| compound | symmetry | system | lab value | functional | result |
|---|---|---|---|---|---|
| WTiN2 | P-3m1 | - | - | DFT (PBE) | ΔHf -0.89 eV/atom |
| Pb2GaF7 | Fm-3m | - | - | HSE06, on the structure from r2SCAN, of the electrons alone | n (HSE06) 1.911; birefringence at the HSE06 level 0.000 |
| SrB3O5Cl | P-42_1m | - | - | DFT (r2SCAN) | volume per atom 13.1 Å^3/atom |
| CsNa2BP2 | I4/mmm | - | - | r2SCAN+rVV10 | G 9.2 GPa; Young modulus 24.7 GPa |
| plumbous oxide | R3m | - | PbO (P4/nmm): volume 19.67 Å³/atom (182 K, diffraction) | optB86b-vdW | volume per atom 18.4 Å^3/atom |
| tetragonal rutile vanadium(IV) oxide | - | u: 7.5, double counting: following, kelvin: 600 | - | PBEsol+DMFT at 600 K with U = 7.5 eV | magnetic-ion contribution to the states at the poorer edge of the DMFT gap (0 if there is no gap or a wide band sets it) 0.0 % |
| Ba2Tl3Sn | P3m1 | - | - | DFT (r2SCAN) | ΔHf -0.53 eV/atom |
| CaMgZr2N4 | P2/m | - | - | DD-r2SCANH with spin-orbit coupling | Eg^dir − Eg (DD-r2SCANH) 0.04 eV |
| TiSi2 | I4/mcm | - | TiSi2 (Fddd): volume 14.14 Å³/atom (diffraction) | DFT (PBEsol) | volume per atom 15.7 Å^3/atom |
| nickel monoboride | Cmcm | - | - | DFT (r2SCAN) | root mean square Fermi velocity 5.47 10⁵ m/s; middle plasma frequency divided by the lowest 1.2 |
| Li2BaMg2Si2 | R-3m | temperature: 300 | - | a constant relaxation time in r2SCAN with spin-orbit coupling | thermopower of the undoped material at 300 K -18 μV/K |
| iodine dioxide fluoride | P2_12_12_1 | - | - | r2SCAN+rVV10 | maximum phonon frequency ω_max at the Gamma point (no NAC) 849 cm⁻¹; Raman shift of the most intense peak 773 cm⁻¹; absolute Raman efficiency of the dominant line at wavenumbers greater than 50 cm⁻¹ 1492.5 10⁻⁹ per cm and steradian; total Raman efficiency S_tot for shifts above 50 cm⁻¹ without LO lines 5158.3 10⁻⁹ per cm and steradian; integrated intensity of the strongest Raman peak relative to the total above 50 cm⁻¹ (LO modes excluded) 29 % |
| magnesium diazide | Ama2 | - | - | DFT (r2SCAN) | crystallographic density Dx 1.28 g/cm3; energy relative to competing phases 316 meV per atom; energy of cohesion 4.26 eV/atom |
| NaGaAs | P4/nmm | - | - | DFT (r2SCAN) | volume per atom 23.4 Å^3/atom |
| BaBi2O6 | P-31m | - | - | r2SCANh | volume per atom 17.3 Å^3/atom |
| AlSiCN | P3m1 | - | - | DFT (r2SCAN) | ε_inf 5.35 |
| MoTe4Br | P-1 | - | - | r2SCAN+rVV10 | ΔHf -0.28 eV/atom |
| LuAgF4 | I4/mcm | gap: HSE06, wavelength: 589, thickness: 500 | - | r2SCAN with independent particles and HSE06's gap, at long wavelengths | index of refraction n(λ → ∞) at the independent-particle level 1.61; long-wavelength birefringence in the independent-particle approximation 0.007 |
| K2IrBrF5 | Cmcm | - | - | DFT (r2SCAN) | crystallographic density Dx 4.30 g/cm3; energy relative to competing phases 23 meV per atom; energy of cohesion 3.80 eV/atom; DOS at the Fermi level 0.61 per eV per atom |
| RuPo2 | Pa-3 | - | - | r2SCAN+rVV10 | bulk modulus B0 106 GPa |
| Ru2Co2Cu3Al7 | P4mm | pressurized to 6 GPa | - | PET-OMat-S (machine-learned potential) | volume per atom 12.4 Å^3/atom |
| La5Sn3 | P6_3/mcm | - | - | r2SCAN+rVV10 | crystallographic density Dx 6.37 g/cm3; energy relative to competing phases -2 meV per atom; energy of cohesion 4.78 eV/atom; DOS at the Fermi level 0.56 per eV per atom |
| wurtzite zinc(II) sulfide | - | - | shear modulus 33.3 GPa (single crystal), Young's modulus 87.3 GPa (single crystal), C11 131.2 GPa, C12 66.3 GPa, C13 50.9 GPa, C33 140.8 GPa | PET-OMAD-S (machine-learned potential) | Hill-averaged shear modulus GH 35.04 GPa; aggregate Young's modulus Y (VRH) 91.02 GPa; second-order elastic constant C11 125.5 GPa; second-order elastic constant C12 56.33 GPa; second-order elastic constant C13 42.44 GPa; second-order elastic constant C33 145.3 GPa |
| CsLiThTe3 | Cmcm | element: Cs | - | DFT (PBEsol) | minimum PBEsol frequency across phonons at cell-doubling wavevectors and optical phonons at the Brillouin-zone center 17 cm⁻¹ |